Computed values

YPdP (space group P6$_3$/mmc, #194); r2SCAN; mean Bader charge (Y) 1.83 e; mean Bader charge (Pd) -0.75 e; mean Bader charge (P) -1.08 e
RbO$_2$Cl (space group Cmcm, #63), +1.8% shear strain between [001] and [100]; HSE06+BSE; binding energy of the lowest direct exciton 3.399 eV; energy of the lowest bright exciton 3.870 eV
RbAmS$_4$ (space group P4/nbm, #125); r2SCAN+rVV10; quadrupole coupling size (S) 40.9 MHz; highest NQR line (S) 20.6 MHz
TlIn$_2$TaCl$_8$ (space group P$\bar{1}$, #2); r2SCAN+rVV10; field gradient Vzz (Tl) -14.1 ×10²¹ V/m²; field gradient's asymmetry (Tl) 0.81; field gradient Vzz (In) -11.3 ×10²¹ V/m²; field gradient's asymmetry (In) 1; quadrupole coupling size (In) 212 MHz; highest NQR line (In) 32.3 MHz
TiRhP (space group Pnma, #62); r2SCAN; elastic constant (C44) 112 GPa; elastic constant (C55) 123 GPa; elastic constant (C66) 123 GPa
TeSe (space group P1, #1), Se vacancy (V$_{Se}$), site 1a at 0.5 0.23 0.68; r2SCAN+rVV10 with HSE06 band edges (remark: further charges may be stable); zero phonon line (hole capture at charge -2) 0.59 eV; relaxation energy (hole capture at charge -2) 0.09 eV; mean phonon energy (hole capture at charge -2) 13 meV; lower bound on the Huang Rhys factor (hole capture at charge -2) 7.1; classical barrier to nonradiative capture (hole capture at charge -2) 0.71 eV; emission peak if radiative (hole capture at charge -2) 0.50 eV
tetragonal Ag₂BeGeSe₄ (space group I-4, #82), Ag-site Ho, 2c site (0, 0.5, 0.25), most favorable growth conditions for this defect; r2SCAN with HSE06 band edges (remark: further charges may be stable); formation energy with Fermi level at valence band top (charge +2) 0.41 eV; formation energy with Fermi level at valence band top (charge +1) 1.45 eV; formation energy with Fermi level at valence band top (charge 0) 2.58 eV
VCd$_{12}$ (space group Im$\bar{3}$, #204); TM; density of states within about 0.4 eV of the Fermi level 0.468 states/eV per atom; spin polarisation near the Fermi level 12.66 %; largest spin moment on one atom 2.416 μB
Ti$_2$PtCu$_2$AuZn$_2$ (space group P$\bar{4}$m2, #115); r2SCAN; mean Bader basin volume (Ti) 9.8 Å³; mean Bader basin volume (Pt) 21.9 Å³; mean Bader basin volume (Cu) 13.9 Å³; mean Bader basin volume (Au) 21.8 Å³; mean Bader basin volume (Zn) 12.2 Å³
NaAsTe$_2$ (space group R$\bar{3}$m, #166); PET-OMat-S (machine-learned potential); elastic constant C44 15.07 GPa; Poisson's ratio (Hill average) 0.278; longitudinal speed of sound in a polycrystal 3.221 km/s; transverse speed of sound in a polycrystal 1.785 km/s; elastic Debye temperature 192.1 K
AcMgHgH (space group P4/nmm, #129); r2SCAN; mean Bader charge (Ac) 1.75 e; mean Bader charge (Mg) 1.30 e; mean Bader charge (Hg) -2.31 e; mean Bader charge (H) -0.75 e
stannite Cu$_2$CdGeSe$_4$(110) slab, Se-terminated, with 2 Cu beneath, from the bulk band edges; HSE06; surface ionization energy 6.05 eV
Ca$_2$AgF$_6$ (space group P$\bar{1}$, #2); r2SCAN; bulk over shear modulus 2.20; longitudinal sound speed 5.28 km/s; transverse sound speed 2.81 km/s; mean sound speed 3.14 km/s; Debye temperature 391 K; minimum lattice thermal conductivity 1.1 W/(m K)
In$_6$S$_7$ (space group P2$_1$/m, #11), on the r2SCAN structure; G₀W₀@r2SCAN; computed band gap 1.07 eV; vs experiment: band gap 0.64 eV (single crystal, electrical conductivity and Hall coefficient against temperature)
Li$_2$SOH$_2$ (space group P1, #1), P1 order with 58% unlike pairs; HSE06; volume 11.4 Å³/atom
Mg2TiIn4 (space group I4/mmm); r2SCAN; formation energy -0.17 eV/atom